We ran r²SCAN on Mg5 Sc6 Zn1 [#65] and found that its energy above hull is 18 meV/atom, its cohesive energy is 2.93 eV/atom, its states at Fermi level is 0.98 per eV per atom, its unenhanced Sommerfeld coefficient is 27.8 mJ/(mol K²) and its density is 2.82 g/cm³.

We ran PBEsol+DMFT on Nb1 Si1 [#198] and found that its electronic heat capacity coefficient γ is 2.670 mJ/(mol K²).

When MAX-phase V2GeC is calculated with r2SCAN+DMFT at 600 K with a fixed double counting, paramagnetic, the paramagnet's gap by DMFT is 0.0 eV, the mass enhancement by DMFT is 1.19, the electronic heat capacity coefficient γ by DMFT, per formula unit is 7.3 mJ/(mol K²), the largest instantaneous local moment along one axis by DMFT is 1.77 μB and the paramagnet's largest lasting local moment along one axis by DMFT is 0.13 μB. When V2GeC (P63/mmc) is measured, the band gap is 0 eV (MAX phase, a metal, no gap) and the Sommerfeld coefficient is 19 mJ/(mol K²) (MAX phase, low-temperature heat capacity).

We ran PBEsol+DMFT on Ni4 Pd1 Pt3 [#25] and found that its electronic heat capacity coefficient γ is 77.256 mJ/(mol K²).

We ran r²SCAN on BaPt2Ga3 [Cmcm] and found that its energy above hull is 34 meV/atom, its cohesive energy is 4.44 eV/atom, its states at Fermi level is 0.37 per eV per atom, its unenhanced Sommerfeld coefficient is 5.22 mJ/(mol K²), its density is 10.21 g/cm³ and its formation energy with spin-orbit coupling is -0.775 eV/atom.

We ran r²SCAN on Au1 In2 Y1 [#63] and found that its energy above hull is 47 meV/atom, its cohesive energy is 3.72 eV/atom, its states at Fermi level is 0.40 per eV per atom, its unenhanced Sommerfeld coefficient is 3.80 mJ/(mol K²), its density is 9.35 g/cm³ and its formation energy with spin-orbit coupling is -0.650 eV/atom.

When Sn3Te2S [Immm] is calculated with r2SCAN+rVV10, the energy above hull is 71 meV/atom, the cohesive energy is 3.37 eV/atom, the states at Fermi level is 0.015 per eV per atom, the unenhanced Sommerfeld coefficient is 0.24 mJ/(mol K²), the density is 6.11 g/cm³ and the formation energy with spin-orbit coupling is -0.280 eV/atom.

We ran r²SCAN on Cs2RbF3 [I4/mmm] and found that its isochoric heat capacity (50 K) is 75.6 J/(mol K), its isochoric heat capacity (100 K) is 118.2 J/(mol K), its isochoric heat capacity (200 K) is 140.4 J/(mol K), its isochoric heat capacity (298 K) is 145.2 J/(mol K), its isochoric heat capacity (600 K) is 148.8 J/(mol K) and its isochoric heat capacity (1000 K) is 149.4 J/(mol K).

When O2 Zr1 [#62] is calculated with r²SCAN, the isochoric heat capacity (50 K) is 4.8 J/(mol K), the isochoric heat capacity (100 K) is 18.0 J/(mol K), the isochoric heat capacity (200 K) is 42.3 J/(mol K), the isochoric heat capacity (298 K) is 55.8 J/(mol K), the isochoric heat capacity (600 K) is 69.0 J/(mol K) and the isochoric heat capacity (1000 K) is 72.6 J/(mol K). Measurements on O2 Zr1 (amorphous) find a heat capacity of 55.47 J/(mol K).

We ran r²SCAN on Cu2 Ga1 Mg2 [#71] and found that its energy above hull is 44 meV/atom, its cohesive energy is 2.99 eV/atom, its states at Fermi level is 0.28 per eV per atom, its unenhanced Sommerfeld coefficient is 3.25 mJ/(mol K²) and its density is 5.07 g/cm³.

We ran r2SCAN+U on NiTeO4 [Imma] and found that its isochoric heat capacity (50 K) is 13.8 J/(mol K), its isochoric heat capacity (100 K) is 37.2 J/(mol K), its isochoric heat capacity (200 K) is 82.8 J/(mol K), its isochoric heat capacity (298 K) is 109.8 J/(mol K), its isochoric heat capacity (600 K) is 137.4 J/(mol K) and its isochoric heat capacity (1000 K) is 145.2 J/(mol K).

When Se4 V5 [#87] (on the lattice of Ta5Se4) is calculated with PBEsol+DMFT, the electronic heat capacity coefficient γ is 33.021 mJ/(mol K²).

We ran PBEsol+DMFT on Al4 Au1 Co3 [#156] and found that its electronic heat capacity coefficient γ is 56.104 mJ/(mol K²).

We ran r2SCAN+rVV10 on a-Ge0.09Se0.91 (remark: a learned potential made the glass) and found that its vibrational entropy at 300 K is 5.26 k_B per atom and its zero-point energy is 25.3 meV/atom.

When Co2 Fe1 V1 [#123] is calculated with r²SCAN, the energy above hull is 147 meV/atom, the cohesive energy is 4.74 eV/atom, the states at Fermi level is 0.75 per eV per atom, the unenhanced Sommerfeld coefficient is 7.12 mJ/(mol K²) and the density is 8.28 g/cm³.

We ran r²SCAN on Au4 Ca2 Zn3 [#64] and found that its energy above hull is 6 meV/atom, its cohesive energy is 3.06 eV/atom, its states at Fermi level is 0.31 per eV per atom, its unenhanced Sommerfeld coefficient is 6.66 mJ/(mol K²), its density is 10.16 g/cm³ and its formation energy with spin-orbit coupling is -0.594 eV/atom.

When w-BN [#186] is calculated with PET-OMAD-S (machine-learned potential), the mean linear thermal expansion coefficient at 300 K is 1.745 10⁻⁶/K, the mean Grüneisen parameter at 300 K is 0.794, the heat capacity at constant pressure at 300 K is 17.100 J/(mol K) and the entropy at 298.15 K is 7.284 J/(mol K). Measurements on it find a linear thermal expansion coefficient of 2.7 10⁻⁶/K (wurtzite, 296 K) and a heat capacity of 16.45 J/(mol K) (w-BN, wurtzite, 298.15 K, adiabatic calorimetry). Measurements on BN (hexagonal, P63/mmc) find a standard entropy of 14.8 J/(mol K) (298 K).

We ran r2SCAN+rVV10 on Fr3 Se2 Te2 [#2] and found that its energy above hull is 62 meV/atom, its states at Fermi level is 0.60 per eV per atom, its unenhanced Sommerfeld coefficient is 9.87 mJ/(mol K²), its density is 5.73 g/cm³ and its formation energy with spin-orbit coupling is -0.900 eV/atom.

We ran r2SCAN+rVV10 on Bi8 K2 Se13 [#12] and found that its vibrational entropy (50 K) is 198 J/(mol K), its vibrational entropy (100 K) is 469 J/(mol K), its vibrational entropy (200 K) is 826 J/(mol K), its vibrational entropy (298 K) is 1046 J/(mol K), its vibrational entropy (600 K) is 1442 J/(mol K) and its vibrational entropy (1000 K) is 1734 J/(mol K).

When cubic La2O3 [Ia-3] is calculated with r2SCAN, quasi-harmonic to first order, at constant pressure, with the electrons' part, if any, the heat capacity at constant pressure at 300 K by r2SCAN is 109.5 J/(mol K). When La2O3 (P-3m1) is measured, the heat capacity is 108.8 J/(mol K) (298.15 K, evaluated compilation).

When Cu1 Gd3 O6 [#2] is calculated with harmonic phonons (r2SCAN+U, with PBEsol's Born charges), the ratio of the lowest phonon gap's upper edge to its lower (1 if there is no gap) by r2SCAN+U is 1.02, the zero-point energy by r2SCAN+U is 58.1 meV per atom, the vibrational entropy at 298 K by r2SCAN+U is 221 J/(mol K), the harmonic heat capacity at 298 K by r2SCAN+U is 201 J/(mol K) and the harmonic heat capacity per volume at 298 K by r2SCAN+U is 2.50 MJ/(m³·K).

We ran r²SCAN on CuGa2 with silver occupying 3 out of 7 copper sites and found that its volume change on forming from the elements is -5.98 %, its heat of formation is -0.0119 eV/atom and its energy above competing phases is 0.035 eV/atom.

We ran r²SCAN on W and found that its volume at 300 K is 15.98 Å³/atom, its density at 300 K is 19.11 g/cm³, its static bulk modulus is 320 GPa, its bulk modulus at 0 K is 318 GPa, its bulk modulus at 300 K is 315 GPa and its heat capacity at constant pressure at 300 K is 24.1 J/(mol K). In the lab, it shows a volume of 15.85 Å³/atom (298 K, diffraction), a density of 19.3 g/cm³ (bulk), a bulk modulus of 311.5 GPa and a heat capacity of 24.27 J/(mol K) (295 K).

We ran r²SCAN on Zr7N8 [P-1] and found that its energy above hull is 3 meV/atom, its cohesive energy is 7.09 eV/atom, its states at Fermi level is 0.23 per eV per atom, its unenhanced Sommerfeld coefficient is 8.1 mJ/(mol K²) and its density is 6.57 g/cm³.